First-principles data

Crystal	Symmetry	System	Theory	Remark	Result	experiment
BaCa2Mg9	R-3m	Ti substituting for Ca, 16.7% Ti	PBEsol	-	lattice constant a 6.167 Å; lattice constant c 29.88 Å; mean distance from the doped site to its 16 nearest neighbours 3.579 Å; change in volume per atom -2.442 %	-
IrCo6Pt	Pmmm	Mn substituting for Co (site 3 of 3), 1 in 24	PBEsol	-	lattice constant a 2.592 Å; lattice constant b 5.204 Å; lattice constant c 6.875 Å; mean distance from the doped site to its 12 nearest neighbours 2.494 Å; change in volume per atom -0.113 %	-
Ca4NiO6	R-3c	Pd substituting for Ni, 1 in 4	r2SCAN	-	lattice constant a 9.140 Å; lattice constant c 11.10 Å; mean distance from the doped site to its 6 nearest neighbours 2.018 Å; change in volume per atom 1.305 %	-
AgNi2VS4	No. 111	under biaxial strain of -1% in the (001) plane	PBEsol	-	lattice constant a 5.205 Å; lattice constant c 5.719 Å; density 4.333 g/cm³; mean distance to the nearest neighbour 2.233 Å; shortest distance from Ni to its first shell of neighbours 2.194 Å; longest distance from Ni to its first shell of neighbours 2.194 Å	-
Cs2LiAlCl6	No. 225	-	HSE06	-	lattice constant a 10.15 Å; density 3.252 g/cm³; mean distance to the nearest neighbour 2.638 Å; shortest distance from Al to its first shell of neighbours 2.353 Å; longest distance from Al to its first shell of neighbours 2.353 Å	-
HfNbTaTiC4	No. 2	under biaxial strain of -0.8% in the (100) plane	r2SCAN	-	lattice constant a 5.502 Å; lattice constant b 6.283 Å; lattice constant c 6.283 Å; density 10.25 g/cm³; mean distance to the nearest neighbour 2.212 Å; shortest distance from Hf to its first shell of neighbours 2.260 Å	-
YB2C2	No. 140	-	r2SCAN	-	lattice constant a 5.331 Å; lattice constant c 7.199 Å; density 4.369 g/cm³; mean distance to the nearest neighbour 1.750 Å	-
Ti5Al11	No. 25	substitutional Zn impurity at the Al site (Zn_Al) (site 2 of 11), 9.09% Zn doping	r2SCAN	-	lattice constant a 2.852 Å; lattice constant b 4.599 Å; lattice constant c 19.57 Å; mean distance from the doped site to its 12 nearest neighbours 2.816 Å; change in volume per atom -0.626 %	-
Cu2SiSe3	No. 44	at a pressure of 1 GPa	r2SCAN	-	lattice constant a 3.869 Å; lattice constant b 11.50 Å; lattice constant c 5.511 Å; density 5.310 g/cm³; mean distance to the nearest neighbour 2.318 Å; shortest distance from Si to its first shell of neighbours 2.253 Å	Cu2SiSe3 (β, monoclinic, Cc) at ambient pressure: density = 5.237 g/cm³ (X-ray density)
TaP	Cmcm	+1% biaxial strain in the (001) plane	r2SCAN	-	lattice constant a 3.223 Å; lattice constant b 9.007 Å; lattice constant c 4.354 Å; density 11.14 g/cm³; mean distance to the nearest neighbour 2.508 Å; shortest distance from P to its first shell of neighbours 2.508 Å	unstrained TaP (NbAs type, I41md): density = 10.9 g/cm³
RhPtAgAl	F-43m	-	r2SCAN	-	lattice constant a 6.227 Å; density 11.91 g/cm³; mean distance to the nearest neighbour 2.696 Å; shortest distance from Pt to its first shell of neighbours 2.696 Å; longest distance from Pt to its first shell of neighbours 2.696 Å	-
iseite (Mn2Mo3O8)	-	-	revPBE+D3	D3 may have made this false	lattice constant a 5.789 Å; lattice constant c 10.134 Å	a = 5.795, c = 10.265 Å (12 K, X-ray powder diffraction)